Computed values

Tb2CuGe4O12 (P-1, No. 2) | r²SCAN | net moment without 4f moments: 0.00 μB per formula unit
YScPd4Ga2 (P-6m2, No. 187) | r²SCAN | colour CIELAB (L*): 70 | colour CIELAB (a*): 16 | colour CIELAB (b*): -3 | colour CIELAB (C*): 16
CaZr4O9 (C2/m, No. 12) | r2SCAN with spin–orbit coupling | valence spin splitting: 0.00 meV | valence spin splitting coefficient α: 0.00 eV Å | conduction spin splitting: 0.00 meV | conduction spin splitting coefficient α: 0.00 eV Å
Ca5Ta4O15 (P-3c1, No. 165) | r²SCAN | energy above hull: 3 meV/atom | cohesive energy: 6.87 eV/atom | density: 6.49 g/cm³ | formation energy with spin-orbit coupling: -3.327 eV/atom
Th7Rh3 (P63mc, No. 186) | r2SCAN+D4 | volume: 26.9 Å³/atom; vs experimental value: volume 27.40 Å³/atom (diffraction)
Ru2MoGa (P4/mmm, No. 123) | r²SCAN | reflectance (450 nm): 54 % | reflectance (550 nm): 57 % | reflectance (633 nm): 57 % | reflectance (650 nm): 57 %
CaSn2O3 (Pnma, No. 62) | TPSS | computed band gap: 1.56 eV
La2Cu2Ge (C2/m, No. 12) | r²SCAN | bulk modulus: 58 GPa
HgCo2S4 (Fd-3m, No. 227) | HSE06 | computed band gap: 1.41 eV
YAlN2(010) surface (Pna21, No. 33), 14.0 Å thick film | LDA | surface ionization energy: 4.25 eV
Ca2AuCu3 (Cm, No. 8), lattice parameters set to Ca2AuZn3 values | GGA-PBEsol | electron-phonon coupling constant λ: 0.225 | electrons' mean free path at 300 K: 14.54 nm
Ag2CoSnS4 (I-4, No. 82) | r²SCAN | net magnetic moment: 0.00 μB/atom